DFT results

[DFT-r2SCAN] V6AuGa (C2/m): N_3d(EF) of V in states/(eV·V atom) = 0.83, N_5d(EF) of Au in states/(eV·Au atom) = 0.13, N_4s(EF) of Ga in states/(eV·Ga atom) = 0.014, N_4p(EF) of Ga in states/(eV·Ga atom) = 0.17
[DFT-r2SCAN] SrMgRh (Pnma): reflectivity at 450 nm = 55 %, reflectivity at 550 nm = 53 %, reflectivity at 633 nm = 54 %, reflectivity at 650 nm = 54 %
[DFT-PBEsol] Ti3Sn2N2 (R-3m): mass density = 6.85 g/cm^3, signed distance to the hull of all other phases (positive above) = 92 meV/atom, N(EF) = 0.70 per eV per atom
[PET-MAD-S 1.6+D3(BJ) (machine-learned potential)] Cs1 F6 Na1 Se1 (P312): mean atomic volume = 20 A^3/atom
[DFT-r2SCAN] Cu2 Sc1 Si3 (C2/m): mean atomic volume = 15 A^3/atom
[DFT-HSE06] K2PtCl6-type Cs₂TcCl₆: computed smallest direct gap = 3.35 eV
[r²SCAN+rVV10] Fm-3m Au(110) on P21/c TlAsS2(001), fit 2 (remark: this method failed a lab check: work of separation): W_sep = 0.842 J/m2
[DFT-r2SCAN] Cu1 P1 Se1 (Pnma), absolute temperature 300 K: wavenumber below which modes carry 50% of the heat in a polycrystal with 100 nm grains = 65 cm⁻¹, wavenumber below which modes carry 90% of the heat in a polycrystal with 100 nm grains = 150 cm⁻¹
[DFT-r2SCAN] BaCu2SiSeS3 (P1): B0 = 41 GPa
[DFT-HSE06] Cs2TiGe3O9 (P63/m): mean atomic volume = 16 A^3/atom; vs experimental value: volume = 15.46 Å³/atom (diffraction)
[rev-vdW-DF2] Bi1 Cl4 Li2 S2 Sb1 (Amm2): ΔEf = -1.2 eV per atom
[DFT-r2SCAN] Au1 Ni4 Pd1 (F4̄3m): magnetization = 0.39 T, spin polarisation at the Fermi level = -68 %